Calculated properties

According to HSE06, delafossite CuAlO2 (R-3m) (no spin) has a volume per atom of 10.0 Å³ per atom. In the lab, CuAlO2 (R-3m) shows a volume of 10.04 Å³/atom (diffraction).
According to r2SCAN, FePt2Cu (I4/mmm) has a volume per atom of 13.7 Å³ per atom.
According to r2SCAN+rVV10, K3Pr2HoS6 (C2/m) has a volume per atom of 27.0 Å³ per atom.
At the r2SCAN+D3(BJ) level, ε-InSe (P-6m2) ((0001) plane strained biaxially by +2.4%) shows a volume per atom of 30.4 Å³ per atom.
At the vdW-DF2 level, γ′-Co4N (P = 12 GPa) shows a volume per atom of 10.5 Å³ per atom.
At the r2SCAN level, BaLaAg5Al5 (Pmmm) shows a volume per atom of 20.8 Å³ per atom.
At the r2SCAN level, CaGa6 (P4/mmm) shows a volume per atom of 19.9 Å³ per atom.
At the r2SCAN level, Cd2HgSeTe2 (Cm) shows a volume per atom of 33.1 Å³ per atom.
At the HSE06 level, HfBe2 (P6/mmm) shows a volume per atom of 13.1 Å³ per atom.
At the r2SCAN level, BaSrCd2O2S2 (P3m1) shows a volume per atom of 22.7 Å³ per atom.
At the r2SCAN+U level, Ba5SrLa2Fe4O15 (Cc) shows a volume per atom of 15.8 Å³ per atom.
According to r2SCAN+rVV10, ZnS2 (P63/mmc) has a volume per atom of 20.3 Å³ per atom.
According to r2SCAN, Tb2PtAl6Si4 (R-3m) has a volume per atom of 19.5 Å³ per atom. Experiment gives it a volume of 19.55 Å³/atom (293 K, diffraction).
According to r2SCAN, LuCoGaO4 (Cm) (at 3 GPa) has a volume per atom of 11.7 Å³ per atom.
According to HSE06, tetragonal scheelite BiVO4 has a volume per atom of 12.7 Å³ per atom. In experiments on BiVO4 (Pbcn), the volume is 13.51 Å³/atom (diffraction).
At the r2SCAN level, Ba2Pt4ZnGa3 (P-4m2) shows a volume per atom of 20.9 Å³ per atom.
At the r2SCAN level, BaPt2Cu (R-3m) shows a volume per atom of 23.6 Å³ per atom.
At the PBEsol level, Ti3OsIr (P4mm) shows a volume per atom of 14.7 Å³ per atom.
According to r2SCAN, Ba4Au2In (Cmmm) has a volume per atom of 38.5 Å³ per atom.
At the r2SCAN+rVV10 level, a substitutionally disordered alloy of InxY1−xTe (x = 0.233) (Fm-3m) shows a volume per atom of 30.3 Å³ per atom.
At the r2SCAN+rVV10 level, RbSiTe3 (P-1) shows a volume per atom of 36.6 Å³ per atom.
According to r2SCAN, Y3ZrO (Pm-3m) has a volume per atom of 23.3 Å³ per atom.
At the HSE06 level, Sr7CaTi6Ir2O24 (P2) shows a volume per atom of 11.8 Å³ per atom.
At the r2SCAN level, CdHgS2 (P-4m2) shows a volume per atom of 25.8 Å³ per atom.
According to r2SCAN, Au3SiBi (Imma) has a volume per atom of 21.0 Å³ per atom.
According to r2SCAN+U, SrPbCu4O4 (P-1) has a volume per atom of 15.1 Å³ per atom.
At the PBEsol level, low cristobalite (SiO2) shows a volume per atom of 14.9 Å³ per atom. Experiment gives it a volume of 14.36 Å³/atom (301 K, diffraction).
According to PBEsol+D3(BJ)-ATM, MgSnF6 (Fm-3m) has a volume per atom of 15.3 Å³ per atom.
According to r2SCAN+D3(BJ), C28H24N2O4S4 (P-1) has a volume per atom of 10.1 Å³ per atom. In experiments on C28H24N2O4S4 (P-1), the volume is 10.78 Å³/atom (296 K, diffraction).
According to vdW-DF-cx, NiPdAg2O4 (P2/m) ((001) plane strained biaxially by +1%) has a volume per atom of 12.6 Å³ per atom.
At the r2SCAN level, BiAlO3 (Pmc21) shows a volume per atom of 11.7 Å³ per atom.
According to r2SCAN, FePdPt2 (P4/mmm) has a volume per atom of 14.5 Å³ per atom.